DFT results

When face-centered cubic technetium is calculated with rVV10, the elastic constant C44 is 162.4 GPa, the Drude plasma energy (mean over directions) is 10.04 eV, the resistivity times mean free path, ρλ (mean over directions) is 3.603 10⁻¹⁶ Ω m², the Poisson's ratio (Hill average) is 0.301, the longitudinal speed of sound in a polycrystal is 6.490 km/s and the transverse speed of sound in a polycrystal is 3.466 km/s. Experimentally, Tc (hcp, P63/mmc) has a Poisson's ratio of 0.31, a longitudinal speed of sound of 6220 m/s (polycrystal, 298 K) and a transverse speed of sound of 3270 m/s (polycrystal, 298 K).
We ran PBE on cubic Cs2NaFeF6 in Fm-3m and found that its volume is 17.6 Å³/atom. Measurements on it find a volume of 16.68 Å³/atom (diffraction).